{"compound": "cubic MnAgZn₂", "space_group": "Fm3̄m", "method": "r2SCAN+SOC", "Mn orbital magnetic moment (spin quantization axis along a) [μB]": 0.004}
{"compound": "orthorhombic Nd₃GaO₆", "space_group": "Cmc2₁", "method": "r2SCAN meta-GGA", "V/N [Å³ per atom]": 15, "measured": "volume 14.77 Å³/atom (diffraction)"}
{"compound": "tetragonal Rb₂AgMg₂F₇", "space_group": "I4/mmm", "method": "r2SCAN shifted to the HSE06 gap", "zero-frequency electronic refractive index": 1.48, "ε_inf": 2.19, "refractive index at 589 nm": 1.49, "birefringence Δn at long wavelengths": 0.002, "birefringence (λ = 589 nm)": 0.002, "reciprocal dispersive power": 89}
{"compound": "trigonal LiBaVCl₆", "space_group": "P312", "method": "r2SCAN+U+rVV10", "electron effective mass for density of states calculations [mₑ]": 3.6, "conduction band effective density of states N_c at 300 K [cm^-3]": 1.7e+20, "spacing of the two lowest conduction bands in the spin channel of the CBM [eV]": 1.49, "separation between E_c↑ and E_c↓ [eV]": 1.22, "hole effective mass m_p* [mₑ]": 4.9, "effective hole mass for density of states calculations [mₑ]": 4.7}